Calculated properties

Formula & Space group & Method & V/N [Å³/atom] & measured \\
\hline
Al5 Ce1 Ni2 & Immm & DFT-PBE & 16.8 & volume 16.70 Å³/atom (diffraction) \\
Se1 Si1 Te1 & Cc & r2SCAN+rVV10 & 29.5 & - \\
Re2 Ta1 Ti1 & Fm-3m & DFT (r2SCAN) & 15.6 & - \\
Ca2 I1 Pd1 Si1 & R3m & DFT (r2SCAN) & 26.4 & - \\
CaMg2P2 & P-3m1 & r2SCAN+rVV10 & 21.4 & - \\
Ir2 Sn3 Te3 & R-3 & r2SCAN+rVV10 & 25.8 & - \\
Ca1 Po6 Te2 & P4/nmm & DFT (r2SCAN) & 36.1 & - \\
A15 Nb3Ga & - & DFT (r2SCAN) & 17.2 & volume 17.21 Å³/atom (diffraction) \\
Cs2 F6 Pb1 & P-3m1 & DFT (r2SCAN) & 19.9 & - \\
Li6Ca5In4Br20 & P-3 & r2SCAN+rVV10 & 30.5 & - \\
La2 Pd1 Pt1 Si4 & Amm2 & MACE-MPA-0 (machine-learned potential) & 19.9 & - \\
Cs2RhH5 & Cmcm & DFT (r2SCAN) & 23.0 & - \\
Ni2 Si2 Zr1 & Fmmm & DFT (LDA) & 13.1 & Ni2 Si2 Zr1 (I4/mmm): volume 13.61 Å³/atom (diffraction) \\
Cs2AuSbBr6 & Fm-3m & r2SCAN+rVV10 & 34.3 & - \\
Au4 N4 Ti5 & R-3m & DFT (r2SCAN) & 12.6 & - \\
Cd1 F2 & I41/amd & r2SCAN+D4 & 17.2 & Cd1 F2 (Fm-3m): volume 13.03 Å³/atom (diffraction) \\